DFT results

Crystal  Symmetry  Case  Functional  Result  expt.
Ba5Ge2Si  I4/mcm  -  r²SCAN  reflectance (450 nm) 37 %; reflectance (550 nm) 47 %; reflectance (633 nm) 44 %; reflectance (650 nm) 44 %  -
C24H28I2N4Pd  P-1  -  r2SCAN+rVV10  formation energy -0.06 eV per atom  -
Pm-3m MgAu(111) on P63/mmc Ru(0001)  -  -  r2SCAN+rVV10  work of separation 2.89 J/m²; shortest distance across 2.74 Å; contact potential -0.811 eV  -
Eu2RaF8  C2/m  -  r²SCAN  mean Bader charge (Ra) 1.79 e; mean Bader charge (Eu) 2.32 e; mean Bader charge (F) -0.80 e  -
CrB(010) on a MoB(001) substrate, fit 2  -  -  r2SCAN+rVV10  work of separation 5.64 J/m²; shortest distance across 1.89 Å; contact potential -0.174 eV  -
tetragonal GeO2(110)/AgCoO2(10-10)  -  -  r2SCAN+rVV10 with HSE06 band edges  valence offset (film less substrate) -2.41 eV; conduction offset (film less substrate) -1.45 eV  -
Sr3MnN3  P63/m  -1% biaxial strain in the (0001) plane  r²SCAN  strain normal to the (0001) plane 0.632 %  -
corundum-type In2O3  -  -  HSE06  computed least direct gap 2.80 eV  In2O3 (cubic bixbyite, Ia-3): band gap 2.7 eV (single crystal, photoemission)